Computed values

Within r²SCAN+rVV10, SrTh2GeSe3 (Cc) is found to have a density of 7.85 g/cc, a formation energy ΔEcp relative to the most competing phases of 128 meV per atom and a cohesive energy of 5.55 eV per atom.
chalcopyrite ZnSiP2 (I-42d) was studied in HSE, where its net magnetization equals 0.00 μ_B/atom.
Within r²SCAN, Nb12SnGe3 (Fm-3) is found to have a cell volume per atom of 17.5 A^3/atom.
Within PET-OMAD-S (machine-learned potential), InGa2AlP4 (P-4m2) is found to have a direction-averaged lattice contribution to the thermal conductivity at 300 K of 29.14 W/m-K, a lattice contribution to the thermal conductivity normal to the c axis at 300 K of 33.29 W/m-K, a κph ∥ c at 300 K of 20.84 W/m-K and a mean κ_lat of the monoisotopic crystal at T = 300 K of 29.70 W/m-K.
In experiments on Zn3MoN4 (Pmn21), the volume is 12.33 Å³/atom (295 K, diffraction). Zn3MoN4 (Pmn21) was studied in r²SCAN, where its cell volume per atom equals 12.1 A^3/atom.
tetragonal Cu2CdGeSe4 was studied in r²SCAN+rVV10, where its cell volume per atom equals 22.8 A^3/atom.
La2GeI2 (P-3m1) was studied in rev-vdW-DF2, where its density equals 5.39 g/cc and its formation energy ΔEcp relative to the most competing phases equals -8 meV per atom.
BS (P-3m1) was studied in HSE, where its calculated smallest direct band-gap energy Eg,dir equals 4.32 eV.
Within r²SCAN, intermetallic Mg6CdIn (P-6m2) is found to have a net magnetization of 0.00 μ_B/atom.
Within r²SCAN, Sc3Be3Ge2Si (P-6m2) is found to have a density of 4.01 g/cc, a cohesive energy of 4.63 eV per atom and an electronic density of states at the Fermi level N(EF) of 0.43 per eV per atom.
mercury hydride (HgH2) (P4_2/mnm) was studied in LDA, where its calculated direct band gap equals 2.176 eV.
magnesium zinc titanium oxide (MgZnTiO4) (Imma) was studied in r²SCAN, where its density equals 4.50 g/cc, its formation energy ΔEcp relative to the most competing phases equals 10 meV per atom and its cohesive energy equals 5.52 eV per atom.